Computed values

Task: estimate the HSE06@PBE result for Li2CN2 in I4/mmm.
Answer: calculated band gap 4.83 eV

Q: What does r2SCAN give for spinel CoNi2O4 in Fd-3m?
A: The largest atomic moment is 2.69 μB, the magnetisation is 0.17 T, the size of the spin polarisation at Fermi level is 100 % and the lead of parallel spins over the best other order is -236 meV per magnetic atom.

Task: estimate the PBE result for YSc2InN4 in I-4m2 (remark: doubtful).
Answer: static dielectric constant 83.0

Task: estimate the r2SCAN result for Tc3Ge in R-3m.
Answer: largest atomic moment 0.76 μB, magnetisation 0.00 T, size of the spin polarisation at Fermi level 0.0 % and lead of parallel spins over the best other order -21 meV per magnetic atom

Q: What does mBJ give for wurtzite GeC (+2% (0001) biaxial strain)?
A: The calculated smallest direct gap is 3.030 eV.

Q: What does r2SCAN+D4 give for ordered PCl2.5I0.5Br in Cm?
A: The magnetic moment is 0.00 μB/atom.

Task: estimate the r2SCAN with independent particles and HSE06's gap result for zircon-type ScPO4 in I41/amd.
Answer: Abbe number 56.5

Task: estimate the LDA result for Al2CuRu in P4/mmm.
Answer: formation energy -0.51 eV/atom

Task: estimate the r2SCAN with independent particles and HSE06's gap, at long wavelengths result for Rb2NaMoF6 in Fm-3m (gap: HSE06, wavelength: 589, thickness: 500).
Answer: long-wave refractive index by independent particles 1.50 and long-wave birefringence by independent particles 0.000

Q: What does HSE06@PBE give for rock-salt CaS in Fm-3m (pressure: 1 GPa)?
A: The calculated smallest direct gap is 4.379 eV.
As measured, CaS (Fm-3m) at ambient pressure has a smallest direct gap of 5.34 eV.

Task: estimate the PBEsol result for ZnCa2N2 in I4/mmm.
Answer: lattice constant a 3.542 Å, lattice constant c 12.44 Å, density 3.693 g/cm³, mean distance to the nearest neighbour 2.040 Å, shortest distance from Ca to its first shell of neighbours 2.371 Å and longest distance from Ca to its first shell of neighbours 2.513 Å
In the lab, it shows a = 3.583, c = 12.658 Å.

Task: estimate the r2SCAN result for TaLaC2 in C2/m.
Answer: volume 15.6 Å³/atom